First-principles data

1. monoclinic Na2PaNpTe4 (P2/m, monoclinic): r²SCAN+rVV10 calculated band gap with SOC 0.00 eV
2. monoclinic GaSbCl6 (P2_1/c, monoclinic): HSE06 calculated direct band gap 4.77 eV, calculated band gap with SOC 4.66 eV, calculated lowest direct bandgap including spin-orbit interaction 4.66 eV
3. Ti9O17 (P-1): HSE06 calculated energy band gap 1.28 eV
4. tetragonal In2GaPSb2 (I-4m2, tetragonal): PBEsol E_f -0.10 eV atom⁻¹
5. triclinic Ba2YAlSe5 (P-1, triclinic), Al-on-Y antisite (Al_Y): r²SCAN+rVV10 with HSE06 band edges number of unpaired spins in charge state +1 1, number of unpaired spins in charge state 0 0.00
6. tetragonal CaCdMo2O8 (I-4, tetragonal), on the lattice of SrCaMo2O8: LDA CBM effective mass 0.99 mₑ
7. (001) tetragonal YHfRh2 surface (P4/mmm, tetragonal), top layer half a layer of Y, then Rh: r2SCAN azimuthally averaged tensile surface stress 2.8 N/m
8. InSb0.25As0.75/Ga0.5625In0.4375Sb heterostructure (substrate: In0.5Ga0.5Sb(001)): HSE06 + SOC (remark: a layer has next to no gap) CBO (Ga0.5625In0.4375Sb relative to InSb0.25As0.75) 0.579 eV, VBO (InSb0.25As0.75 relative to Ga0.5625In0.4375Sb) -0.277 eV, calculated Eg(InAs0.75Sb0.25) -0.112 eV, calculated Eg(In0.4375Ga0.5625Sb) 0.190 eV
9. orthorhombic K2AgCl2F2 (Cmce, orthorhombic): r2SCAN distance to the convex hull 0.0 meV per atom, E_coh per atom 3.22 eV atom⁻¹, density ρ 3.18 g/cm³
10. P3_121 Se (10-10) on a F-43m AlSb (111)B substrate: r²SCAN+rVV10 with HSE06 band edges VBO (Se relative to AlSb) 0.0545 eV, CBO (Se relative to AlSb) 0.0753 eV
11. tetragonal PrScSi (I4/mmm, tetragonal): r2SCAN absorption cross section per unit volume of a small sphere in water from 400 to 700 nm 17 μm²/μm³, absorption cross section per unit volume of a small sphere in water from 700 to 1350 nm 4.5 μm²/μm³
12. monoclinic KAlP4O12 (C2/m, monoclinic), at 600 K: r2SCAN phonon thermal conductivity in the b direction inside one 100 nm grain 1.1 W/m-K
13. PbVO3 (P4mm): r2SCAN incompressibility 65 GPa
14. amorphous Y62Mg38 oxide: r²SCAN+rVV10 (remark: a learned potential made the glass) density ρ 4.513 g/cm³, E 110.768 GPa, mean cationic coordination number ⟨CN⟩ 5.488, mean bond length ⟨d⟩ 2.191 Å, ΔE_form -3.454 eV atom⁻¹
15. monoclinic Ac2UAs2N2 (C2/m, monoclinic): r2SCAN VB1–VB2 splitting 0.52 eV
16. tetragonal manganese(IV) oxide (I4/m, tetragonal): r²SCANh atomic volume 11.1 Å3/atom [expt.: volume 11.43 Å³/atom (diffraction)]